{"formula": "hexagonal SnS", "sg": "P6_3mc", "xc": "HSE06 hybrid DFT", "calculated min. direct gap [eV]": 0.81, "measured": "SnS (orthorhombic, Pnma): smallest direct gap 1.3 eV (approximate)"}
{"formula": "α-MoTe2", "xc": "HSE06 hybrid DFT", "calculated min. direct gap [eV]": 1.49, "measured": "smallest direct gap 1.06 eV (roughly, as the A exciton's energy, at an unstated temperature, by spectroscopic ellipsometry, on exfoliated multilayer flakes)"}